{"formula": "HfSSe", "sg": "Pmn21", "xc": "r²SCAN+D3(BJ)", "wavenumber of the lowest-lying optical phonon at the Brillouin zone centre (negative if imaginary) [cm⁻¹]": 15.93}
{"formula": "Na2Ba5Br12", "sg": "C2/m", "xc": "r²SCAN+rVV10", "avg. Bader vol. (Na) [Å3]": 9.3, "avg. Bader vol. (Ba) [Å3]": 28.4, "avg. Bader vol. (Br) [Å3]": 43.4}
{"formula": "Y12Ni6P", "sg": "Im-3", "xc": "r²SCAN", "450 nm reflectance [%]": 51, "550 nm reflectance [%]": 48, "633 nm reflectance [%]": 48, "650 nm reflectance [%]": 48}
{"formula": "orthorhombic perovskite ScCrO3", "xc": "r²SCAN+U", "antiferromagnetic ordering temperature [K]": 49, "molecular-field ordering temperature [K]": 70, "asymptotic Curie temperature [K]": -47, "energy span of the magnon dispersion [meV]": 14, "spin-wave velocity along the fastest direction [km/s]": 3.9, "minimum spin-wave velocity [km/s]": 2.8, "observed": "Néel temperature = 73 K (by magnetic susceptibility and heat capacity)"}
{"formula": "Zn2Sn2As3P", "sg": "C2", "case": "electrons", "xc": "HSE06 + spin-orbit coupling", "maximum PF/τ at room temperature with a Seebeck coefficient of at least 100 μV/K in magnitude [×10¹⁰ W/(m K² s)]": 0.97}
{"formula": "La5SiTe4", "sg": "I4/m", "xc": "r²SCAN+rVV10", "shear modulus [GPa]": 30.8, "Young's modulus [GPa]": 78.8, "Poisson's ratio (μ)": 0.28, "density ρ [g cm⁻³]": 6.17, "bulk modulus [GPa]": 59.2, "universal anisotropy factor AU": 2.4}
{"formula": "Zr2Co2Al", "sg": "P4/mbm", "xc": "r²SCAN + spin-orbit coupling", "magnetocrystalline anisotropy constant [MJ/m³]": -0.42, "magnetic anisotropy ΔE [meV per magnetic atom]": -0.11}
{"formula": "LaRhGeN", "sg": "P4/nmm", "xc": "r²SCAN", "Vzz(N) [×10²¹ V/m²]": 0.55, "asymmetry parameter η of the N EFG tensor": 0.00, "magnitude of the N quadrupole coupling constant [MHz]": 0.273, "highest ν_NQR(N) [MHz]": 0.205}
{"formula": "Mn2Sb2O7", "sg": "Fd-3m", "xc": "r²SCAN+U", "slope of Eg versus pressure [meV/GPa]": 31.7, "calculated derivative of the band gap with respect to ln V [eV]": -5.51, "calculated change in the smallest direct energy gap per unit volumetric strain [eV]": -5.54, "logarithmic volume derivative of the magnetic moment": 0.08, "bulk modulus [GPa]": 174}
{"formula": "Ag3Au4Ge", "sg": "I4/mmm", "xc": "r²SCAN", "volume-specific absorption cross-section σ_abs/V of a small sphere in H₂O (400–700 nm) [μm²/μm³]": 21, "volume-specific absorption cross-section σ_abs/V of a small sphere in H₂O (700–1350 nm) [μm²/μm³]": 3.2}
{"formula": "MgTiPd2Bi2", "sg": "I-42d", "xc": "r²SCAN", "first-neighbor distance r(Ti–Pd) [angstrom]": 2.69, "first-neighbor distance r(Pd–Bi) [angstrom]": 2.73, "first-neighbor distance r(Mg–Pd) [angstrom]": 2.84}
{"formula": "Bi5S7", "sg": "C2/m", "xc": "G0W0 from r²SCAN", "quasiparticle band narrowing at the Fermi energy (G₀W₀ on top of r²SCAN) [%]": -4, "occupied quasiparticle bandwidth from one-shot GW on r2SCAN [eV]": 0.75, "G0W0 quasiparticle weight at the Fermi level (r2SCAN starting point)": 0.708}
{"formula": "LaInSe3", "sg": "P21/m", "xc": "r²SCAN", "wavenumber of the lowest-lying optical phonon at the Brillouin zone centre (negative if imaginary) [cm⁻¹]": 37.84, "average electronic part of the relative permittivity": 7.522, "direction-averaged n(0)": 2.743}
{"formula": "BeZn2HgTe4", "sg": "P-42m", "xc": "TM", "direction-averaged hole mass mh (harmonic mean) [m₀]": 0.205}
{"formula": "2H delafossite YCuO2", "xc": "r²SCAN", "hull distance [meV per atom]": 20, "cohesion energy [eV atom⁻¹]": 6.02, "density ρ [g cm⁻³]": 5.00}
{"formula": "TlCeSn2Br8", "sg": "P2/m", "xc": "r²SCAN+U", "hull distance [meV per atom]": 56, "density ρ [g cm⁻³]": 4.49}
{"formula": "CsPb2TiCl8", "sg": "P-1", "xc": "r²SCAN+U+rVV10", "hole mass 8° off the bc-plane normal [m₀]": 4.1, "effective hole mass along a direction 9 degrees from the crystallographic b axis [m₀]": 8.9, "hole effective mass at 5° from the c* axis [m₀]": 23}
{"formula": "NaLa2RuO6", "sg": "P21/c", "xc": "r²SCAN", "absorption length at 30.4 nm (TDDFT) [nm]": 18.4, "absorption length at 58.4 nm (TDDFT) [nm]": 8.6, "reflectance at a wavelength of 30.4 nm from time-dependent density functional theory [%]": 1.64, "reflectance at a wavelength of 58.4 nm from time-dependent density functional theory [%]": 6.5}
{"formula": "TlHfS2Cl", "sg": "P21/m", "case": "+1.5% uniaxial strain along [010]", "xc": "GW (G0W0 from HSE06)", "calculated lowest direct bandgap [eV]": 2.743}
{"formula": "HgCdSeS", "sg": "R3m", "case": "Se vacancy", "xc": "DD-RSH-CAM", "remark": "further charges may be stable", "transition level (2+/0) above Ev [eV]": 0.78, "transition level (2+/0) below Ec [eV]": 0.13}
{"formula": "33R-SiC", "sg": "R3m", "xc": "r²SCAN", "polaron mass for electrons [m₀]": 0.55, "average LO phonon energy [meV]": 121}
{"formula": "ThPo2Br2", "sg": "C2/m", "xc": "PBEsol", "cell length a [angstrom]": 7.219, "unit-cell edge length b [angstrom]": 14.35, "c [angstrom]": 7.484, "density ρ [g cm⁻³]": 7.718, "⟨dNN⟩ [angstrom]": 2.951, "lattice parameter β (conventional cell) [°]": 116.0}
{"formula": "BaLa4", "sg": "I4/mmm", "case": "neutral Ba self-interstitial, 25-atom cell", "xc": "PBEsol", "density of states N(E) averaged over approximately EF ± 0.4 eV [states/eV per atom]": 1.408}
{"formula": "MgAlH5", "sg": "C2221", "xc": "r²SCAN", "first-neighbor distance r(Al–H) [angstrom]": 1.67, "first-neighbor distance r(Mg–H) [angstrom]": 1.84}